KPtSn₃ (I4mm, No. 107)
functional: r2SCAN
400–700 nm absorption cross section per volume of a sphere in water in the small-particle limit: 19 μm²/μm³
700–1350 nm absorption cross section per volume of a sphere in water in the small-particle limit: 5.7 μm²/μm³

Ta₃AlC₄ (Pm3̄m, No. 221)
functional: r2SCAN
magnetic moment: 0.0 μB per atom

Cs₂AgNbSe₄ (Fddd, No. 70)
functional: a fit to the RPA's screening (on r2SCAN's bands)
screening wavenumber: 1.17 Å⁻¹

LaSbO (C2/m, No. 12)
functional: HSE06
calculated band gap E_g: 0.0 eV

C₁₀H₁₆N₈O₃ (I4₁, No. 80)
functional: r2SCAN+rVV10
volume per atom: 8 Å3/atom

Sc₅Mg₃ (P4/mmm, No. 123)
functional: r2SCAN
largest sphere-integrated spin magnetic moment: 0.41 μ_B

bismuth orthoniobate (BiNbO₄) (Cc, No. 9)
functional: r2SCANh
calculated direct band gap: 4.06 eV
calculated E_g^SOC: 3.51 eV
ρ: 7.33 g cm⁻³
energy relative to competing phases: 27 meV per atom
measured: BiNbO4 (phase not stated): band gap = 2.6 eV, density = 7.297 g/cm³ (from XRD lattice parameters); BiNbO4 (P-1): optical gap = 3.36 eV (at an unstated temperature, by diffuse reflectance, on a polycrystal)

TiRhAs (P6̄2m, No. 189)
functional: r2SCAN
Ti 3d partial density of states at the Fermi level per eV per Ti atom: 0.73
Rh 4d partial density of states at the Fermi level per eV per Rh atom: 0.42
As 4s partial density of states at the Fermi level per eV per As atom: 0.009
As 4p partial density of states at the Fermi level per eV per As atom: 0.11

Ca₂Au₁₅In₂ (R3̄m, No. 166)
functional: r2SCAN
main component V_zz of the EFG tensor at Ca: 1.53 ×10²¹ V/m²
(V_xx − V_yy)/V_zz at the Ca site: 0.00
magnitude of e²qQ/h at the Ca site: 1.51 MHz
highest-frequency Ca NQR line: 0.324 MHz
main component V_zz of the EFG tensor at In: -10.2 ×10²¹ V/m²
(V_xx − V_yy)/V_zz at the In site: 0.00

Hg₂ZnSTe₂ (Cm, No. 8), substitutional Sb on the Te site (SbTe) (site 2 of 4), 1 in every 12 substituted
functional: r2SCAN
substitutional energy: 1.0 eV

MnTh₂N₃ (Immm, No. 71)
functional: HSE06
calculated band gap E_g: 0.0 eV

Pt9In2Sn (P4/mmm), 119Sn Mössbauer spectrum
functional: r2SCAN
Sn isomer shift relative to CaSnO₃ or SnO₂: 1.46 mm/s
Sn quadrupole splitting: -0.01 mm/s